Q: What does r²SCAN+rVV10 give for Ni3P2Se8 [P-3m1]?
A: The C11 is 37.9 GPa, the C12 is 13.4 GPa, the C13 is 18.6 GPa, the C33 is 21.3 GPa, the C44 is 16.6 GPa and the C14 is 2.6 GPa.

Q: What does r2SCAN give for SnGaZn11 [C2/m, #12]?
A: The enthalpy of formation is 0.10 eV/atom.

Q: What does r²SCAN with HSE06 band edges give for the Fe_{Mg} defect in BeMgS2 [I-42d, #122] (remark: further charges may be stable)?
A: The zero-phonon line (ZPL) for electron capture at q = +1 is 2.79 eV, the structural relaxation energy after a defect of charge +1 captures an electron is 0.38 eV, the mean energy of the phonons coupled to electron capture by a center of charge +1 is 56 meV, the Huang–Rhys factor S (lower bound, electron capture, q = +1) is 6.8, the classical activation energy for non-radiative electron capture by a centre of charge +1 is 3.84 eV and the emission peak energy for radiative electron capture in charge state +1 is 2.41 eV.

Task: estimate the r²SCAN shifted to the HSE06 gap + spin-orbit coupling result for silver bismuth tungstate [C2/m, #12].
Answer: refractive index for 589 nm light polarised parallel to the b-axis 2.33, n (λ = 589 nm, E at 25° to c) 2.34 and refractive index at 589 nm for light polarized at 13° to a 2.46

Task: estimate the r²SCAN+rVV10 result for (CH3NH3)2KRuBr6 [P-3m1, #164].
Answer: effective mass of conduction electrons within the a–b plane 2.9 mₑ

Task: estimate the r²SCAN + spin-orbit coupling result for holes in Ag2ZnSiO4 [I-4] (remark: The undoped crystal's own electrons and holes change the coefficient by 10 μV/K or more up to 10¹⁸ per cm³ at 600 K and up to 10¹⁹ at 900 K, and the second set's often at heavier doping and lower temperature too. Those values, of which some even have their sign reversed, hang on the gap, and on giving electrons and holes the same relaxation time. r2SCAN usually makes a gap too narrow. HSE06 gives these bands a gap of 2.06 eV).
Answer: maximum PF/τ at room temperature 26 ×10¹⁰ W/(m K² s), maximum PF/τ at 600 K 33 ×10¹⁰ W/(m K² s) and maximum PF/τ at 900 K 33 ×10¹⁰ W/(m K² s)

Task: estimate the r²SCAN+U result for BaMn2O3 [Immm].
Answer: b-axis hole effective mass 0.64 mₑ, effective mass of holes in the a direction 5.1 mₑ and effective hole mass along the crystallographic c axis 13 mₑ

Q: What does r²SCAN+rVV10 give for Ca3Ti2O7(110) on top of rubidium selenide (111)?
A: The work of separation is 0.476 J/m², the closest atomic contact across the interface is 2.73 Å and the interface dipole Δ is 0.468 eV.

Q: What does r2SCAN give for ZnTi8Sb2 [C2/m, #12]?
A: The total magnetic moment per atom is 0.00 μ_B/atom.

Q: What does r2SCAN give for perovskite VRbF3?
A: The unit cell dimension a is 4.170 Å, the crystallographic density D_x is 4.429 g cm⁻³ and the mean distance to the closest neighbouring atom is 2.258 Å.
Experimentally, it has a = 4.17 Å.

Q: What does r2SCAN give for CaSi2B2O8 [P-1, #2]?
A: The V/N is 8.3 Å³ per atom.
Experiment gives CaSi2B2O8 (Pnma) a volume of 10.46 Å³/atom (diffraction).

Q: What does r²SCAN+rVV10 give for AsP5 [Cm, #8] (300 K)?
A: The median phonon MFP for thermal transport is 74 nm, the thermal-conductivity-weighted median phonon group velocity is 2.8 km/s and the median relaxation time τ of the heat carriers is 24 ps.

Q: What does r2SCAN give for Au5La4Ba [P4/mmm, #123]?
A: The mean Bader basin volume V_Bader of Ba is 27.6 Å³, the mean Bader basin volume V_Bader of La is 22.6 Å³ and the mean Bader basin volume V_Bader of Au is 32.0 Å³.

Q: What does r2SCAN give for Ni3Fe [C2/m, #12]?
A: The bulk modulus B is 204 GPa.

Task: estimate the r²SCAN+rVV10 result for Bi2Ag3Rb3 [R-3m, #166].
Answer: elongation of the Wulff shape 1, ECS flatness 1.71, surface area fraction of the dominant form on the equilibrium crystal shape 34 %, weighted surface energy of the Wulff shape 0.44 J/m², nanoparticle formation energy (size 5 nm) -0.181 eV/atom and Wulff shape sphericity Ψ 0.90

Q: What does PBEsol give for a neutral Ga-on-P antisite (site 3 of 3) in Ga2Al2NP3 [P1] (32-atom cell, from the pure elements)?
A: The E_f is 2.73 eV.